At the DFT (r2SCAN) level, Li3Cu3MnO8 (R-3m) shows a closest Mn–O contact distance of 1.88 Å, a closest Cu–O contact distance of 1.98 Å and a closest Li–O contact distance of 2.11 Å.
At the DFT (r2SCAN) level, PtCu2AuZn4 (Pmm2, #25) shows a formation energy per atom of -0.28 eV/atom.
Measurements on CF5NS2 (P-1) at ambient pressure find a volume of 15.72 Å³/atom (diffraction). At the rev-vdW-DF2 level, CF5NS2 (P-1, #2) (at 3 GPa) shows a mean atomic volume of 12.7 Å³ per atom.
At the DFT (r2SCAN) level, Zr3NbZn2 (P4/mmm, #123) shows a closest Zr–Zn contact distance of 2.91 Å and a closest Zr–Nb contact distance of 2.93 Å.